Ag2SnCl6 (P-31m) / GGA-PBEsol / E_form -0.73 eV atom⁻¹
monoclinic YLuBr₃ (C2/m, no. 12) / r2SCAN+rVV10 / E_form -1.70 eV atom⁻¹
cubic cuprous oxide (Pn-3m, no. 224), +1.5% (001) biaxial strain / DFT-LDA / average volume per atom 12.4 Å3/atom; vs experiment: unstrained Cu2O (Pn-3m): volume 12.97 Å³/atom (diffraction)
fluorite-type platinum dialuminide / GGA-PBE (remark: without LO-TO splitting) / highest Γ-point phonon frequency 287 1/cm
Ga5AlAs6 (R3), +3.6% biaxial strain in the (0001) plane / GGA-PBE / average volume per atom 25.3 Å3/atom
orthorhombic Ga₂MoTiZr₂ (Immm, no. 71) / r²SCAN / E_form -0.52 eV atom⁻¹
monoclinic Cs₂Si₂S₅ (P2₁/m, no. 11) / HSEsol / calculated minimum direct band gap 4.47 eV / ρ 2.65 g cm⁻³ / ΔE vs. competing phases 14 meV/atom
tetragonal TaAlPb₂O₆ (P4/mmm, no. 123) / LAK / average volume per atom 12.5 Å3/atom
rhombohedral In₂BiSe₃I (R3m, no. 160) / r2SCAN+rVV10 / ρ 6.02 g cm⁻³ / ΔE vs. competing phases 13 meV/atom / E_coh 3.06 eV atom⁻¹
trigonal CdHgSe₂ (11-20) surface (P3m1, no. 156), 6.6 Å thick / GGA-PBE / surface electron affinity 4.38 eV
tetragonal TiPtO₄ (I4₁md, no. 109), temperature: 300, grain: 20 / Boltzmann equation in PET-MAD (on a structure that the potential relaxed and DFT didn't) / directionally averaged lattice contribution to the thermal conductivity at 300 K (MLFF + BTE) 13.80 W/(m·K) / lattice contribution to the thermal conductivity at 300 K, maximum over all directions (Boltzmann transport, machine-learnt potential) 17.40 W/(m·K) / Boltzmann-transport lattice thermal conductivity κ_l along the poorest-conducting direction at 300 K from a machine-learned force field 12 W/(m·K) / ratio of κ_L along the most conductive direction to that along the least conductive at 300 K (Boltzmann transport, ML interatomic potential) 1.44 / κ_L,avg (300 K, isotopically pure, BTE, MLIP) 13.90 W/(m·K) / avg. phonon linewidth/frequency (300 K, BTE, ML potential) 1.6 %
wurtzite AlAs (P63mc), P substituting for As, 1 in 24 / DFT-LDA / calculated largest E_g near the Fermi energy 1.638 eV / calculated energy gap between occupied and unoccupied states 1.638 eV; vs experiment: undoped AlAs (zincblende, F-43m): band gap 2.13 eV (300 K, indirect)